DFT results

With r2SCAN+U+rVV10, we obtain for V2O4F (space group C2/m) a formation energy of -2.34 eV per atom.
Calculations on Sr2CaRh4Sn3 (space group P-4m2) with DFT (r2SCAN) yield a formation energy of -0.65 eV per atom.
With r2SCAN+U, we obtain for K2FeF5 (space group C2/m) a formation energy of -2.92 eV per atom.
With r2SCAN+rVV10, we obtain for defect chalcopyrite HgAl2Te4 a formation energy of -0.45 eV per atom.
Calculations on SrNiBr6 (space group R-3) with DFT (LDA) (remark: doubtful: it includes the strain energy of another functional's geometry) yield a formation energy of -1.15 eV per atom.
With DFT (r2SCAN), we obtain for Y9Al3O2 (space group P-3m1) a formation energy of -1.09 eV per atom.
With DFT (r2SCAN), we obtain for Ba2CuZnSb2F14 (space group C2/c) a formation energy of -2.89 eV per atom.
With DFT (r2SCAN), we obtain for Li2PbF6 (space group P-31m) a formation energy of -2.66 eV per atom.
Calculations on MoPt2-type VPt2 (space group Immm) with PBE+D3 yield a formation energy of -0.56 eV per atom. As measured, VPt2 (Immm) has a formation enthalpy of -0.3856 eV/atom (direct synthesis calorimetry at 1473 K).
With r2SCAN+rVV10, we obtain for MnFeSe2I (space group Pmmm) a formation energy of -0.32 eV per atom.
With SCAN, we obtain for Cs3Li3P2 (space group R-3m) (remark: doubtful: it includes the strain energy of another functional's geometry) a formation energy of -0.56 eV per atom.
With DFT (r2SCAN), we obtain for HfTi3Ir4GeSb3 (space group P-43m) a formation energy of -0.89 eV per atom.
With DFT-PBEsol, we obtain for Ag2LiAsSe4 (space group I-4) a formation energy of -0.24 eV per atom.
With DFT (r2SCAN), we obtain for Zr8C3O2 (space group C2/m) a formation energy of -1.36 eV per atom.
Calculations on La2Rh3Au4 (space group Fmmm) with DFT (r2SCAN) yield a formation energy of -0.64 eV per atom.
Calculations on Cu7AgAu4 (space group C2/m) with DFT (r2SCAN) yield a formation energy of 0.04 eV per atom.
Calculations on Na2NiZnO4 (space group P2/m) with r2SCAN+rVV10 yield a formation energy of -1.46 eV per atom.
Calculations on Sr3Co4Si4 (space group I-43m) with DFT (r2SCAN) yield a formation energy of -0.35 eV per atom.
Calculations on La3Ag4Zn4 (space group Immm) with DFT (r2SCAN) yield a formation energy of -0.29 eV per atom.
Calculations on valentinite (Sb2O3) with r2SCAN+rVV10 yield a formation energy of -1.45 eV per atom. Experiment gives it a formation enthalpy of -165.4 kcal/mol (I, orthorhombic, 298 K).
Calculations on a randomly mixed alloy of V0.25Mg0.75B2 (space group P6/mmm) with DFT (r2SCAN) yield a formation energy of -0.30 eV per atom.
Calculations on Tb5Dy3N8 (space group R-3m) with DFT (r2SCAN) yield a formation energy of -1.96 eV per atom.
With DFT (r2SCAN), we obtain for BaSiF6 (space group Fm-3m) a formation energy of -3.76 eV per atom. Experimentally, BaSiF6 (R-3m) has a formation enthalpy of -2894 kJ/mol (298 K).
With DFT (r2SCAN), we obtain for SbO2F (space group Cc) a formation energy of -1.70 eV per atom.
Calculations on Ti2VZn (space group P4/mmm) with DFT (r2SCAN) yield a formation energy of -0.12 eV per atom.
Calculations on V3Sb4 (space group C2/m) with DFT (r2SCAN) yield a formation energy of -0.25 eV per atom.
With DFT (r2SCAN), we obtain for Sc2W3Si4 (space group Pnma) a formation energy of -0.60 eV per atom.
With DFT (r2SCAN), we obtain for monoclinic Li2ZrO3 a formation energy of -2.96 eV per atom. In experiments on it, the formation enthalpy is -1762 kJ/mol (298 K, Kubaschewski's thermochemical tables).
With r2SCAN+rVV10, we obtain for AgAl4Se7 (space group Pmn21) a formation energy of -0.74 eV per atom.
With RPA, we obtain for Ruddlesden-Popper Sr2TiO4 (space group I4/mmm) (on the r2SCAN structure) (remark: from hcp Ti) a formation energy of -3.32 eV per atom. As measured, it has a formation enthalpy of -3.387 eV/atom (298 K, Kubaschewski's thermochemical tables).
Calculations on Nb2GaC (space group R3m) with WC yield a formation energy of -0.61 eV per atom.
Calculations on Mo2Tc5Ge2 (space group Cmcm) with DFT (r2SCAN) yield a formation energy of -0.07 eV per atom.